formula & method & unit cell volume \\
\hline
C8H8Cl2CuNO2 (P-1, 44 atoms per cell, 296 K, diffraction) & experiment & 494.5 Å³, or 11.24 Å³ per atom \\
As (R-3m, hexagonal axes, 6 atoms per cell, diffraction) & experiment & 129.2 Å³, or 21.53 Å³ per atom \\
HfAlPd2 (Fm-3m, Z = 4, 295 K, powder X-ray diffraction) & experiment & 258.1 Å³, or 16.13 Å³ per atom \\
BaCo2As2 (ThCr2Si2-type tetragonal, I4/mmm, Z = 2, x-ray diffraction) & experiment & 198.5 Å³, or 19.85 Å³ per atom \\
Ba3Sc2O5Fe2As2 (32522 type, I4/mmm, 28 atoms per cell) & experiment & 484.4 Å³, or 17.30 Å³ per atom \\
Cu2HgI4 (I-42m, Z = 2, 298 K, powder neutron diffraction) & experiment & 450.1 Å³, or 32.15 Å³ per atom \\
Nb3Sb (β-W, Pm-3n, Z = 2) & experiment & 145.9 Å³, or 18.24 Å³ per atom \\
Na2MgSiO4 (Pna21, Z = 4, 293 K, diffraction) & experiment & 404.2 Å³, or 12.63 Å³ per atom \\
ThSO (P4/nmm, 6 atoms per cell, 100 K, diffraction) & experiment & 105.7 Å³, or 17.62 Å³ per atom \\
EuPtSi3 (BaNiSn3-type tetragonal, I4mm, 10 atoms per cell) & experiment & 179.7 Å³, or 17.97 Å³ per atom \\
ZnAgP3O9 (Pcca, 112 atoms per cell, diffraction) & experiment & 1490 Å³, or 13.31 Å³ per atom \\
TlBiTe2 (F5_1, R-3m, hexagonal axes, 12 atoms per cell) & experiment & 407.3 Å³, or 33.94 Å³ per atom \\
Na2SbAu (Cmcm, 16 atoms per cell, diffraction) & experiment & 409.9 Å³, or 25.62 Å³ per atom \\
Co2TiO4 (spinel, Fd-3m, Z = 8) & experiment & 599.1 Å³, or 10.70 Å³ per atom \\
C12H24AgI3S6 (C2/m, 92 atoms per cell, 290 K, diffraction) & experiment & 1162 Å³, or 12.63 Å³ per atom \\
CuPd (β, cP2, Pm-3m, 2 atoms per cell) & experiment & 25.93 Å³, or 12.97 Å³ per atom \\
Nb5P4Pd4 (I4/m, Z = 2, 295 K, diffraction) & experiment & 386.3 Å³, or 14.86 Å³ per atom \\
AgCd (β' (B2), Pm-3m, 2 atoms per cell, stable below 210 °C) & experiment & 36.99 Å³, or 18.50 Å³ per atom \\
Be22Re (Fd-3m, 184 atoms per cell, powder XRD) & experiment & 1544 Å³, or 8.39 Å³ per atom \\
CsYb3F10 (P63mc, 56 atoms per cell, diffraction) & experiment & 946.3 Å³, or 16.90 Å³ per atom \\
PtIn2 (C1 (fluorite or antifluorite type), Fm-3m, Z = 4) & experiment & 256 Å³, or 21.34 Å³ per atom \\
AgH3C5SBrNO3 (C2/c, 120 atoms per cell, 296 K, diffraction) & experiment & 1532 Å³, or 12.77 Å³ per atom \\
Cr2GeC (Cr2AlC type, P63/mmc, Z = 2) & experiment & 92.04 Å³, or 11.51 Å³ per atom \\
La5Sn3I (P63/mcm, 18 atoms per cell) & experiment & 566.2 Å³, or 31.45 Å³ per atom \\